bixbyite yttrium oxide, vacancy-assisted diffusion of substitutional C on O sites, charge state -2 by DFT (r2SCAN) (remark: At the highest saddle the closed shell isn't the lowest electronic state) -> barrier to long-range migration in three dimensions 2.42 eV, peak energy of the highest guest-atom jump 2.30 eV
O8S2Si (#12) by r2SCAN+rVV10 -> K0 28 GPa
CoZr3 (#63), sheared by +0.75% between the [010] and [001] axes by DFT (r2SCAN) -> lowest ω_opt(Γ) (< 0 if imaginary) 67.20 cm^-1
AgInLa2S5 (#36) by DFT (r2SCAN) -> hole effective mass along b 0.65 m0, hole mass along the a-axis 1.9 m0, hole effective mass along the c axis 2.0 m0
NbS (P-6m2), +1.5% uniaxial strain along [1-100], other dimensions held by LDA (VWN) -> density of states within about 0.2 eV of the Fermi energy 0.641 states/eV per atom, average band velocity magnitude at EF 5.490 10⁵ m/s
ordered In0.2Al0.8Sb (#44), temperature: 300 K by r2SCAN+rVV10 -> median heat-carrier MFP 520 nm, median phonon group velocity (heat-carrying modes) 2.3 km s⁻¹, median heat-carrier lifetime 230 ps
MnCr2Se4 (C2/m) by r2SCAN and PBEsol+U -> highest polar longitudinal optical phonon frequency 284 cm^-1
VNi3(101)/Ba2ZnAs2(110) Schottky contact by r2SCAN+rVV10 with HSE06 band edges (remark: this method failed a lab check: a barrier's change between two metals on one substrate) -> ΦBn 0.0885 eV, ΦBp 1.03 eV
CaAu2Sb (Pmmm) by DFT (r2SCAN) -> volume 23.3 Å3/atom
Sr2NpTe4 (Pbam) by r2SCAN+rVV10 -> number of 6d electrons per neptunium atom in filled states 2.3, number of 5f electrons per neptunium atom in filled states 4.0, number of 5s electrons per tellurium atom in filled states 1.8, number of 5p electrons per tellurium atom in filled states 4.9
ZnCN2 (zinc cyanamide) (#166), (11-20) biaxial strain, ε = -1.6% by B3LYP -> calculated Eg^dir 5.126 eV
O6PaPb2Rb3 (#164) by r2SCAN shifted to the HSE06 gap -> real part of the refractive index at 589 nm with the electric field perpendicular to c 2.10, refractive index n in the crystallographic c direction at λ = 589 nm 2.05
SrPd6SiAs3 (P-6m2) by DFT (r2SCAN) -> number of 4d electrons per palladium atom in filled states 9.3, normalized first moment of the occupied Pd 4d projected density of states about EF -3.61 eV, number of 3p electrons per silicon atom in filled states 2.8, normalized first moment of the occupied Si 3p projected density of states about EF -4.60 eV, number of 4s electrons per arsenic atom in filled states 1.7, normalized first moment of the occupied As 4s projected density of states about EF -11.55 eV
Pt9Ta2Zn (#123) by DFT (r2SCAN) -> unscreened free-carrier plasma energy ħω_p 2.02 eV, solar energy absorption of an opaque layer 41 %, fraction of daylight transmitted by a 10-nm-thick film 12 %, bandwidth of hyperbolic dispersion 0.00 eV, mean imaginary part of the interband dielectric function from 800 to 2500 nm 30
NaH2PO4·H2O (Pna21) by DFT (r2SCAN) -> electron effective mass along [100] 0.53 m0, electron effective mass along the b axis 0.53 m0, electron effective mass along the c axis 0.54 m0
rock-salt strontium oxide, Fe_Sr center, in the growth limit that most favours this defect by r2SCAN with HSE06 band edges -> formation energy (charge 0, Fermi level at VBM) 1.69 eV, formation energy (charge -1, Fermi level at VBM) 6.03 eV, formation energy (charge -2, Fermi level at VBM) 10.92 eV
MgCdZnAs2 (P42/nmc) by DFT (r2SCAN) -> ΔHf -0.38 eV per atom
Ca5Ag2Al (I4/mcm) by DFT (r2SCAN) -> ratio of absorption cross-section to particle volume for a small sphere suspended in water at wavelengths of 400 to 700 nm 48 μm²/μm³, ratio of absorption cross-section to particle volume for a small sphere suspended in water at wavelengths of 700 to 1350 nm 5.0 μm²/μm³
FeMn2NbO6 (#146), temperature: 300 K by r2SCAN+U -> κL 5.1 W/(m·K), lattice thermal conductivity without isotope scattering 5.1 W/(m·K), κ_lat (grain size 100 nm) 3.5 W/(m·K), lattice thermal diffusivity (D_lat) 1.7 mm²/s, constant-volume volumetric heat capacity ρc_v 2.95 MJ/(m³ K), heat-capacity-weighted anharmonic linewidth (% of frequency) 3.1
La2Rh2Sn (#127) by DFT (r2SCAN) -> La-site Vzz -7.61 ×10²¹ V/m², (Vxx − Vyy)/Vzz at the La site 0.92, unsigned quadrupole coupling constant (QCC) of La 37.9 MHz, highest NQR transition frequency for La 7.39 MHz, Rh-site Vzz 11.7 ×10²¹ V/m², (Vxx − Vyy)/Vzz at the Rh site 0.54
B2 AuZn by DFT (r2SCAN) -> C11 144 GPa, C12 133 GPa, C44 52.6 GPa [experimental value: C11 = 147.4 GPa (single crystal, experiment), C12 = 133.9 GPa (single crystal, experiment), C44 = 54.52 GPa (single crystal, ultrasonic pulse echo)]
O12Pt2Sm5 (#12) by hybrid DFT (HSE06) (remark: 4f levels left out) -> calculated band gap in one spin channel 3.66 eV
BiF5 (bismuth pentafluoride) (#87), Zr_Bi center, in equilibrium with the competing phases the host would decompose into by r2SCAN+rVV10 with HSE06 band edges -> defect formation energy with EF halfway between the VBM and CBM 1.72 eV
Ag2CdGeTe3Se (Cm), F on Te's site, site 4b at 0.12 0.23 0.73 by hybrid DFT (HSE06) -> (0/+) charge transition level above the VBM 0.63 eV, (0/+) charge transition level below the CBM 0.01 eV